DFT results

formula  space group  case  theory  average volume per atom [Å³/atom]  measured
orthorhombic Mo5O2F13  Cmmm, No. 65  -  r²SCAN  16.4  -
tetragonal LuScCo4Al2  P4/mmm, No. 123  -  r²SCAN  13.9  -
rhombohedral NaLi2BiCl6  R-3, No. 148  -  r²SCAN+rVV10  23.9  -
tetragonal RuOs4Ir4  I4/mmm, No. 139  -  PBE  14.3  -
hexagonal LiAgGe  P6_3/mmc, No. 194  -  PBE+D3(BJ)  16.3  -
Li2PtH2  I4/mmm  -  r²SCAN  9.9  -
KAlGe  P4/nmm  -  PW91  26.3  -
Ti2RuAl  Fm-3m  -  PBEsol  14.9  -
Na3TlF6  P21/c  -  r²SCAN  13.9  -
Na5LaP8O24  P422  -  r²SCAN  12.6  -
trigonal GeSi3  P3m1, No. 156  -  PET-OMat-S (machine-learned potential)  21.1  -
LaCu2  P6/mmm  -  LDA  19.2  volume 20.76 Å³/atom (diffraction)
trigonal ScInGaN3  P3m1, No. 156  +1.5% biaxial strain parallel to (0001)  PBEsol  11.3  -
tetragonal Na2Mg5Cu4  I4/mmm, No. 139  -  r²SCAN  19.0  -
FeNiB2  Pmc21  no spin  r²SCAN  7.7  -
hexagonal (BCl3)(BI3)  P-6, No. 174  -  r²SCAN+rVV10  34.2  -